Calculated properties

We ran r2SCAN+U on manganese(II) hydrogen sulfate (Mn(HSO₄)₂) (No. 14) and found that its energy offset ΔE to the next same-spin valence band is 0.12 eV.

When TeO3 (R-3c) (-4.5% biaxial strain in the (11-20) plane) is calculated with r2SCAN+D3(BJ), the volume is 10.6 Å³/atom. Measurements on unstrained TeO3 (R-3c) find a volume of 11.27 Å³/atom (diffraction).